First-principles data

Crystal; Space group; Theory; Result; expt.
trigonal ZnBaO2; No. 152; DFT-HSE06; calculated direct gap E_g^dir 3.96 eV; -
tetragonal LaRbSe4; No. 125; DFT-HSE06; "calculated direct gap E_g^dir 2.25 eV; calculated fundamental gap including spin–orbit effects 1.58 eV"; -
trigonal ThNa2F6; No. 150; DFT-r2SCAN; "calculated direct gap E_g^dir 7.40 eV; calculated fundamental gap including spin–orbit effects 7.20 eV"; -
monoclinic AuK4Br2Cl; No. 10; DFT-HSE06; "calculated direct gap E_g^dir 3.82 eV; calculated fundamental gap including spin–orbit effects 3.74 eV; calculated smallest same-k valence-to-conduction gap with SOC 3.74 eV"; -
tetragonal BeHg4Se5; No. 82; r2SCANh; "calculated direct gap E_g^dir 0.60 eV; calculated fundamental gap including spin–orbit effects 0.49 eV; density ρ 7.65 g/cm^3; energy above the lowest-energy combination of other phases 20 meV per atom"; -
orthorhombic Ga2Fe2Te5; No. 31; r2SCAN+rVV10; calculated direct gap E_g^dir 0.52 eV; -
trigonal MoW3Te2Se4S2; No. 156; DFT-HSE06; "calculated direct gap E_g^dir 0.32 eV; calculated fundamental gap including spin–orbit effects 0.00 eV"; -
triclinic C15H13ClN4O4; No. 2; DFT-HSE06; "calculated direct gap E_g^dir 3.70 eV; calculated fundamental gap including spin–orbit effects 3.64 eV"; -
monoclinic Np3RbO9; No. 6; DFT-r2SCAN; "calculated direct gap E_g^dir 0.79 eV; calculated fundamental gap including spin–orbit effects 0.00 eV"; -
rhombohedral Ga3AgCs2F12; No. 166; DFT-HSE06; "calculated direct gap E_g^dir 4.86 eV; calculated fundamental gap including spin–orbit effects 4.76 eV"; -
α-SnO; P4/nmm; PBE0; "calculated direct gap E_g^dir 3.34 eV; density ρ 6.16 g/cm^3; energy above the lowest-energy combination of other phases 49 meV per atom"; smallest direct gap = 2.27 eV, density = 6.45 g/cm³ (tetragonal, 298 K)
orthorhombic Th2Cu3K3S7; No. 63; HSE06, corrected for spin-orbit coupling; calculated direct gap E_g^dir 2.42 eV; optical gap = 2.49 eV (at an unstated temperature, by optical spectroscopy)
rhombohedral Ti4La2O11; No. 161; DFT-HSE06; "calculated direct gap E_g^dir 4.39 eV; calculated fundamental gap including spin–orbit effects 4.31 eV"; -
trigonal NbUCaO6; No. 163; DFT-HSE06; calculated direct gap E_g^dir 3.36 eV; -
cubic double perovskite WMgBa2O6; -; DFT-r2SCAN; "calculated direct gap E_g^dir 3.38 eV; calculated fundamental gap including spin–orbit effects 3.30 eV"; -
LaSeF; P63/mmc; DFT-HSE06; "calculated direct gap E_g^dir 2.62 eV; calculated fundamental gap including spin–orbit effects 2.47 eV; calculated smallest same-k valence-to-conduction gap with SOC 2.47 eV"; band gap = 2.81 eV (powder, diffuse reflectance)
monoclinic CuBSeS; No. 9; DFT-HSE06; "calculated direct gap E_g^dir 2.37 eV; calculated fundamental gap including spin–orbit effects 2.36 eV"; -
monoclinic C14H10O6U; No. 12; DFT-HSE06; "calculated direct gap E_g^dir 3.11 eV; calculated fundamental gap including spin–orbit effects 3.03 eV; calculated smallest same-k valence-to-conduction gap with SOC 3.03 eV"; -
monoclinic Cs2PtC2O6; No. 12; DFT-r2SCAN; "calculated direct gap E_g^dir 1.73 eV; calculated fundamental gap including spin–orbit effects 1.74 eV"; -
BaGaAs; Cm; DFT-HSE06; "calculated direct gap E_g^dir 1.14 eV; calculated fundamental gap including spin–orbit effects 0.55 eV"; -
tetragonal Cu2LiAsO4; No. 121; r2SCAN+U+rVV10; calculated direct gap E_g^dir 0.68 eV; -
half-Heusler IrZrAs; -; DFT-HSE06; "calculated direct gap E_g^dir 1.06 eV; calculated fundamental gap including spin–orbit effects 0.87 eV; calculated smallest same-k valence-to-conduction gap with SOC 0.87 eV"; -
InVO4; C2/m; DFT-HSE06; "calculated direct gap E_g^dir 3.62 eV; calculated fundamental gap including spin–orbit effects 3.42 eV"; -
monoclinic NpAc2Tl2S6; No. 12; r2SCAN+rVV10; "calculated direct gap E_g^dir 1.37 eV; calculated fundamental gap including spin–orbit effects 1.18 eV"; -